Simulation summary

NiRh2ScC (P4/mmm, No. 123) was studied in MS2 (remark: doubtful: it includes the strain energy of another functional's geometry), where its enthalpy of formation equals -0.33 eV atom⁻¹.

Within MS2, La3Ba3As2PSe3 (Cm, No. 8) (remark: doubtful: it includes the strain energy of another functional's geometry) is found to have an enthalpy of formation of -1.83 eV atom⁻¹.

Within HSE06 hybrid DFT, V2OF5 (P1, No. 1) is found to have a max. abs. magnetic moment per V atom (within atomic spheres) of 1.48 Bohr magnetons and a max. abs. magnetic moment per O atom (within atomic spheres) of 0.17 Bohr magnetons.

Nb2ScB6 (P6/mmm, No. 191) was studied in r2SCAN meta-GGA, where its enthalpy of formation equals -0.90 eV atom⁻¹.

SnNbTi (Cmcm, No. 63) was studied in r2SCAN meta-GGA, where its tin 5p occupation number per atom equals 3.0 and its band center ε_5p − E_F of occupied Sn states equals -3.24 eV.

Within HSE06+SOC, Pd10Mg5Si16 (F-43m, No. 216) is found to have a S_undoped(300 K) with DOS scattering of -18 μV K⁻¹, a S_undoped(600 K) with DOS scattering of -30 μV K⁻¹ and a S_undoped(900 K) with DOS scattering of -6 μV K⁻¹.

Mg2CdHgZnSe5 (Cm) was studied in DFT (PBEsol) (remark: doubtful), where its mean high-frequency relative permittivity equals 7.027 and its isotropically averaged refractive index n(λ → ∞) equals 2.651.

Within r2SCAN meta-GGA, Al4Cu3Co (P4/mmm, No. 123) is found to have a volume per atom of 12.5 Å³/atom.

Hg2Mg2S3Te (R3m, No. 160) was studied in PET-MAD-S 1.6 (machine-learned potential), where its volume per atom equals 26.9 Å³/atom.

Pb4Sn3Si3 (Imm2, No. 44) was studied in r2SCAN meta-GGA, where its electronic density of states near the Fermi level (within about 0.2 eV) equals 0.172 states/eV per atom.

Ni2Ta (I4/mmm, No. 139) was studied in r2SCAN meta-GGA (remark: has imaginary modes; without LO-TO splitting), where its highest optical phonon frequency at Γ equals 258 cm⁻¹.

Within r2SCAN meta-GGA, Ga3Cu2NiZrSc2 (Amm2, No. 38) is found to have an electric field gradient V_zz at Cu of 2.96 ×10²¹ V/m², an EFG asymmetry parameter η at the Cu site of 0.41, a modulus of the copper nuclear quadrupole coupling e²Qq/h of 15.7 MHz and a Cu NQR frequency ν_NQR (highest line) of 8.08 MHz.

Within r2SCAN meta-GGA, GdSiO (R-3m, No. 166) is found to have a distance to the convex hull of 0.0 meV atom⁻¹, an E_coh of 6.14 eV atom⁻¹ and a mass per unit volume of 6.25 g/cm3.

Substitutional magnesium on the gallium site (MgGa) in GaZn3AgS5 (P1, No. 1) (at (0.01, 0.19, 0.6) on Wyckoff site 1a, growth optimized to form this defect) was studied in r²SCAN with HSE06 band edges (remark: further charges may be stable), where its formation energy at the VBM for charge state +1 equals 1.11 eV, its formation energy at the VBM for charge state 0 equals 1.08 eV and its formation energy at the VBM for charge state -1 equals 1.46 eV.

Pb4AuK3 (Pmmn, No. 59) was studied in r2SCAN meta-GGA, where its average Bader volume of K equals 25.8 Å3, its average Bader volume of Au equals 35.1 Å3 and its average Bader volume of Pb equals 48.0 Å3.

USc3Li4S8 (R-3m, No. 166) was studied in r2SCAN meta-GGA, where its plasma energy equals 0.85 eV, its root-mean-square Fermi velocity equals 2.40 ×10⁵ m/s, its resistivity–mean free path product (ρλ) equals 171 ×10⁻¹⁶ Ω m², its smallest principal plasma frequency equals 0.62 eV, its maximum Drude plasma frequency equals 0.94 eV and its resistivity × MFP along the best axis equals 141 ×10⁻¹⁶ Ω m².

SnGa2Au2La (P-3m1, No. 164) was studied in r2SCAN meta-GGA, where its optical absorption per unit volume of a small spherical particle in water between 400 and 700 nm equals 15 μm²/μm³ and its optical absorption per unit volume of a small spherical particle in water between 700 and 1350 nm equals 3.5 μm²/μm³.

Within PET-OMAD-S (machine-learned potential), CaRbSbI6 (P312, No. 149) (biaxially strained by -0.75% in the (0001) plane) is found to have a volume per atom of 46.6 Å³/atom.

PuAuBr6 (C2/m, No. 12) was studied in HSE06 hybrid DFT, where its theoretical minimum direct band gap equals 1.06 eV.

Ni2K3O4 (Cmcm, No. 63) was studied in r²SCAN+U (remark: the magnetic order is undecided), where its highest magnetic moment on any atom equals 0.76 Bohr magnetons, its saturation magnetisation μ_0M_s equals 0.08 T and its E(lowest non-FM order) − E(FM) equals 0.0 meV per magnetic atom.

Within r2SCAN meta-GGA, VCaOS2 (C2/m, No. 12) is found to have an electric field gradient V_zz at Ca of 1.49 ×10²¹ V/m², an EFG asymmetry parameter η at the Ca site of 0.44, a modulus of the calcium nuclear quadrupole coupling e²Qq/h of 1.47 MHz, a Ca NQR frequency ν_NQR (highest line) of 0.309 MHz and an electric field gradient V_zz at O of -1.51 ×10²¹ V/m².

Within r2SCAN meta-GGA, Ag2Mg3La (P6/mmm, No. 191) is found to have a color coordinate L* of 87, a redness (a*) of 1, a colour coordinate b* of 6 and a colour coordinate C* (CIELAB) of 6.

VMgO3 (Cmcm, No. 63) was studied in r²SCAN+U, where its stiffness coefficient c11 equals 233 GPa, its stiffness coefficient c12 equals 79.4 GPa, its stiffness coefficient c13 equals 35.9 GPa, its stiffness coefficient c22 equals 193 GPa, its stiffness coefficient c23 equals 85.8 GPa and its stiffness coefficient c33 equals 248 GPa.

Gd2HfO5 (Pnma) (at 600 K) was studied in r2SCAN meta-GGA, where its frequency below which phonons contribute 50% of κ_L in 100 nm grains equals 61 cm⁻¹ and its frequency below which phonons contribute 90% of κ_L in 100 nm grains equals 186 cm⁻¹.

Pt4Sr2Si3Sb (P-4m2, No. 115) was studied in r2SCAN meta-GGA, where its color coordinate L* equals 80, its redness (a*) equals 1, its colour coordinate b* equals 4 and its colour coordinate C* (CIELAB) equals 4.

cubic CdTe (111)B covered by trigonal CaMg2N2 (0001) was studied in r²SCAN+rVV10 with HSE06 band edges, where its valence-band edge of CaMg2N2 above that of CdTe equals 0.73 eV and its conduction-band edge of CaMg2N2 above that of CdTe equals 2.74 eV.

Within r²SCAN+rVV10, C12H21NO2 (Cc, No. 9) is found to have an electron effective mass along the b axis of 1.8 m₀, an electron effective mass m_e* at 10° to [101] of 3.2 m₀ and a m_e* (21° from [100]) of 7.5 m₀.

AlSbO4 (I41md, No. 109) was studied in r2SCAN meta-GGA, where its volume per atom equals 10.2 Å³/atom.

Within rVV10, a 2D form of YHSe2 (P21/m, No. 11) (layer number N = 1) is found to have a surface electron affinity χ of 4.32 eV.

Within r2SCAN meta-GGA, cubic perovskite FeSrO3 (Pm-3m, No. 221) (remark: without LO-TO splitting) is found to have a highest optical phonon frequency at Γ of 537 cm⁻¹. When it is measured, the highest zone-centre phonon is 559 cm⁻¹ (cubic perovskite, 300 K, far-infrared ellipsometry).

Within r2SCAN meta-GGA, BiSc2P (R-3m, No. 166) is found to have a N_3d(E_F) of Sc in states/(eV·Sc atom) of 0.37, a N_6s(E_F) of Bi in states/(eV·Bi atom) of 0.001, a N_6p(E_F) of Bi in states/(eV·Bi atom) of 0.26 and a N_3p(E_F) of P in states/(eV·P atom) of 0.052.

Within r2SCAN meta-GGA, the (101) facet of NbSi (Pnma, No. 62) (slab: large) is found to have a r2SCAN-calculated hydrogen adsorption energy ΔE_H of -0.507 eV.